* Bi2O2Te (space group R3m, rhombohedral), at 6 GPa: HSE06@PBE computed bandgap energy 0.62 eV
* FeO (space group P21/m, monoclinic): r²SCAN+U maximum local magnetic moment 3.30 μB, net magnetization 0.00 T, energy gain of the FM state over the most stable alternative spin configuration -75 meV per magnetic atom; vs experiment: FeO (Fm-3m): ordered moment 4.03 μB (for Fe, for the composition Fe₀.₉₉O, at 8 K, by neutron diffraction, on a powder)
* ordered CdS0.5Se0.5 (space group P-4m2, tetragonal), -2.4% biaxial strain in the (001) plane, other dimensions held: HSE06@PBE computed minimum direct energy gap 1.719 eV
* MnAs2S4 (space group Ibam, orthorhombic): r²SCAN+rVV10 formation energy from the elements -0.36 eV per atom
* PdNiSn2 (space group P-3m1, trigonal): PET-OMat-S (machine-learned potential) polycrystalline shear modulus in the Voigt-Reuss-Hill approximation 35.27 GPa, Young's modulus (Voigt–Reuss–Hill average) 95.32 GPa, elastic tensor component C11 136.4 GPa, elastic tensor component C12 97.45 GPa, elastic tensor component C13 82.77 GPa, elastic tensor component C33 162.8 GPa
* CeMn2Si2 (space group I4/mmm, tetragonal): DFT-r2SCAN density 5.73 g cm⁻³, formation energy with respect to competing phases -75 meV atom⁻¹, cohesive energy 4.56 eV per atom, D(EF) 0.81 per eV per atom
* BPS3 (space group P213, cubic): r²SCAN+rVV10 density 1.96 g cm⁻³, cohesive energy 4.13 eV per atom
* RbNbSeS2 (space group Cc, monoclinic): DFT-HSE06 computed minimum direct band gap 0.76 eV
* Cs3PO4 (space group Cc, monoclinic): DFT-PBE total magnetic moment per atom 0.00 Bohr magnetons per atom
* PH4Br (space group P4/nmm, tetragonal): r²SCAN+D4 atomic volume 12.8 A^3/atom
* Rb2PtS2 (space group Immm, orthorhombic), temperature: 300, bands: hse06, carriers: holes, doping: 19: AMSET (r²SCAN's bands fitted to HSE06's, with spin-orbit coupling) hole mobility μh at 300 K along the second-highest-mobility axis (AMSET) 2 cm²/Vs, fraction of hole scattering due to polar phonons in the pure crystal at 300 K 97 %, AMSET-calculated mobility at 300 K for a hole concentration of 10¹⁹ cm⁻³ 8 cm²/Vs, AMSET-predicted p-type electrical conductivity at a carrier density of 10¹⁹ cm⁻³ and T = 300 K 12 S/cm, Seebeck coefficient calculated with AMSET at 300 K and a hole concentration of 10¹⁹ cm⁻³ 451 uV/K
* ZnSiO3 (space group R32), -3% uniaxial strain along [0001]: DFT-r2SCAN computed minimum direct energy gap 4.490 eV
* TiP-type ZrAs (space group P63/mmc), at 16 GPa: DFT-PBEsol average DOS within approximately ±0.2 eV of the Fermi level 0.254 states/eV per atom
* NaBaOs4P4 (space group Cmmm, orthorhombic): DFT-r2SCAN total magnetic moment per atom 0.00 Bohr magnetons per atom
* YbIrIn5 (space group P4/mmm, tetragonal): the free ion's multiplets free-ion μ_eff of the f ion at 300 K 0.00 μB
* LiMnPd2O4 (space group Cccm, orthorhombic), transition: Néel: r²SCAN+U linear response Néel temperature in the mean-field approximation (linear response) 127 K, linear-response Curie–Weiss temperature ΘCW -162 K, width of the magnon spectrum calculated by linear response 19 meV, spin-wave velocity (linear response) 15.5 km s⁻¹
* RbSbO2 (space group C2/c, monoclinic): DFT-r2SCAN formation energy from the elements -1.63 eV per atom
* Li2CaAl (space group Fm-3m): DFT-PBE formation energy from the elements -0.12 eV per atom
* NaCl-type CaS, -2% uniaxial strain along [001]: MACE-MPA-0+D3(BJ) (machine-learned potential) strain energy Es 4.098 meV atom⁻¹, uniaxial stress σ (positive in tension) -3.032 GPa
* Rb2HfGe3O9 (space group P63/m, hexagonal): DFT-r2SCAN total magnetic moment per atom 0.00 Bohr magnetons per atom
* BaFe2O4 (space group Cmc21, orthorhombic): r²SCAN+U maximum local magnetic moment 3.67 μB, net magnetization 0.00 T, energy gain of the FM state over the most stable alternative spin configuration -313 meV per magnetic atom; vs experiment: ordered moment 3.74 μB (gamma, stuffed tridymite, orthorhombic Cmc2_1, for Fe, 300 K, neutron powder diffraction)
* KYbMg2O4 (space group P4/mmm, tetragonal): DFT-r2SCAN formation energy from the elements -2.52 eV per atom
* SrSn2P2 (space group R-3m, rhombohedral): r²SCAN+rVV10 total magnetic moment per atom 0.00 Bohr magnetons per atom
* β-Al2TiO5: r²SCAN+rVV10 total magnetic moment per atom 0.00 Bohr magnetons per atom